First-principles data

Calculations on Sr2IrN2 (I4/mmm) with DFT (PBEsol) yield an average volume per atom of 18.5 A^3/atom. With r2SCAN+D3(BJ), we obtain for orthorhombic Y3SbS2 (Immm, #71) an average volume per atom of 23.7 A^3/atom. With r2SCAN+D3(BJ), we obtain for trigonal Hf2SnS2Se4 (P3m1, #156) (-1% strain applied along the [11-20] axis) an average volume per atom of 24.4 A^3/atom. With r2SCAN+rVV10, we obtain for orthorhombic InSn2Sb (Pmmn, #59) an average volume per atom of 35.0 A^3/atom. With r2SCAN meta-GGA, we obtain for AgZn2Ga8 (P-1) an average volume per atom of 17.6 A^3/atom. Calculations on triclinic C18H10Cl2O2S2 (P-1, #2) (external pressure of 4 GPa) with r2SCAN+D4 yield an average volume per atom of 9.4 A^3/atom. In experiments on C18H10Cl2O2S2 (P-1) at ambient pressure, the volume is 11.20 Å³/atom (130 K, diffraction). Calculations on rhombohedral InGeTe2 (R-3m, #166) (under biaxial strain of +1.5% in the (0001) plane) with HSE06 hybrid DFT yield an average volume per atom of 28.4 A^3/atom. Calculations on rhombohedral Cu3Se8 (R-3, #148) with r2SCAN meta-GGA yield an average volume per atom of 20.6 A^3/atom. Calculations on orthorhombic Mg2Pd5Si (Pbam, #55) with r2SCAN meta-GGA yield an average volume per atom of 14.6 A^3/atom. With DFT-LDA, we obtain for monoclinic copper diphosphide (P21/c, #14) an average volume per atom of 15.2 A^3/atom. Experimentally, CuP2 (P21/c) has a volume of 16.14 Å³/atom (diffraction). Calculations on Zr3InN (Pmmm) with PET-OMAD-S (machine-learned potential) yield an average volume per atom of 18.2 A^3/atom. Calculations on monoclinic MgCdZnTeSe2 (C2, #5) with r2SCAN meta-GGA yield an average volume per atom of 27.9 A^3/atom. With DFT (PBEsol), we obtain for rhombohedral ordered Sr2Ge0.5Sn0.5 (R-3m, #166) an average volume per atom of 38.8 A^3/atom. With r2SCAN meta-GGA, we obtain for monoclinic MnGa2AlS6 (C2/c, #15) an average volume per atom of 19.1 A^3/atom. With r2SCAN+rVV10, we obtain for monoclinic InAs2Se6 (C2/c, #15) an average volume per atom of 30.6 A^3/atom. Calculations on rhombohedral CdTlSbS (R3m, #160) with BEEF-vdW yield an average volume per atom of 33.6 A^3/atom. With MACE-MPA-0 (machine-learned potential), we obtain for Zr3Pd4In2 (P-3m1) (at 3 GPa) an average volume per atom of 18.3 A^3/atom. Calculations on CaMg9Zn3 (C2/m) with r2SCAN meta-GGA yield an average volume per atom of 21.2 A^3/atom. Calculations on monoclinic CaAu3Sn3 (P21/m, #11) with r2SCAN meta-GGA yield an average volume per atom of 23.7 A^3/atom. With r2SCAN meta-GGA, we obtain for Pa2Co6C (Fm-3m) an average volume per atom of 12.5 A^3/atom. With r2SCAN meta-GGA, we obtain for orthorhombic MoRhPt (Imm2, #44) an average volume per atom of 14.7 A^3/atom. With r2SCAN meta-GGA, we obtain for Sr2IrSi3 (Fmmm) an average volume per atom of 23.2 A^3/atom. With r2SCAN meta-GGA, we obtain for tetragonal Pd4Au3Ge (I4/mmm, #139) an average volume per atom of 15.9 A^3/atom. Calculations on monoclinic C6H3F3 (C2/c, #15) with r2SCAN+D3(BJ) yield an average volume per atom of 10.4 A^3/atom. Experimentally, it has a volume of 11.65 Å³/atom (233 K, diffraction).